Q: What does HSE06 hybrid DFT give for Sr5N2Se2 in C2/m?
A: The computed minimum direct band gap is 1.74 eV and the computed band gap in the presence of spin-orbit coupling is 1.55 eV.

Q: What does HSE06 hybrid DFT give for C14H15NO4 in C2/c?
A: The computed minimum direct band gap is 4.68 eV and the computed band gap in the presence of spin-orbit coupling is 4.36 eV.

Q: What does HSE06 hybrid DFT give for GeSe in Pnma?
A: The computed minimum direct band gap is 0.46 eV.
Measurements on GeSe (orthorhombic layered, Pnma) find a smallest direct gap of 1.21 eV (300 K, photoreflectance).

Q: What does HSE06 hybrid DFT give for Zn2(BO3)Cl in R-3c?
A: The computed minimum direct band gap is 5.60 eV and the computed band gap in the presence of spin-orbit coupling is 5.43 eV.

Q: What does HSE06 hybrid DFT give for MgIn2CrF6 in I4/mmm?
A: The computed minimum direct band gap is 2.40 eV.

Q: What does HSE06 hybrid DFT give for NdOF in Pnma (remark: 4f levels left out)?
A: The computed minimum direct band gap is 6.66 eV.

Task: estimate the HSE06 hybrid DFT result for MnAs3O9 in C2221.
Answer: computed minimum direct band gap 2.23 eV

Q: What does HSE06 hybrid DFT give for Na2Ag2CdCl6 in C2/m?
A: The computed minimum direct band gap is 4.01 eV and the computed band gap in the presence of spin-orbit coupling is 3.75 eV.

Task: estimate the r²SCAN+U result for Li3Fe3CrO8 in C2/m.
Answer: computed minimum direct band gap 0.81 eV

Q: What does HSE06 hybrid DFT give for C10H22N4S2 in P21/c?
A: The computed minimum direct band gap is 5.33 eV and the computed band gap in the presence of spin-orbit coupling is 5.32 eV.

Q: What does HSE06 hybrid DFT give for Nd3NS3 in Pnma (remark: 4f levels left out)?
A: The computed minimum direct band gap is 2.02 eV.

Task: estimate the HSE06 hybrid DFT result for MgCN2 in P63/mmc.
Answer: computed minimum direct band gap 5.39 eV and computed band gap in the presence of spin-orbit coupling 4.96 eV

Task: estimate the HSE06 hybrid DFT result for Gd2Hf2O7 in C2/m.
Answer: computed minimum direct band gap 5.92 eV and computed band gap in the presence of spin-orbit coupling 5.71 eV

Task: estimate the GW (G0W0 from r²SCAN) result for SrTi(PO4)2 in C2/c.
Answer: computed minimum direct band gap 5.54 eV, QP renormalization factor Z_VBM 0.76, QP weight at the CBM 0.73, computed band gap in the presence of spin-orbit coupling 5.54 eV and computed minimum direct band gap with spin-orbit coupling 5.54 eV
Measurements on SrTi(PO4)2 (phase not stated) find an optical gap of 3.6 eV (UV absorption edge, UV-Vis absorption).

Task: estimate the HSE06 hybrid DFT result for Ba2ZnS3 in Pnma.
Answer: computed minimum direct band gap 2.94 eV
Experiment gives it a band gap of 3.18 eV (powder, optical absorption spectrum).

Task: estimate the r²SCAN+U result for YCr(BO3)2 in R-3.
Answer: computed minimum direct band gap 3.51 eV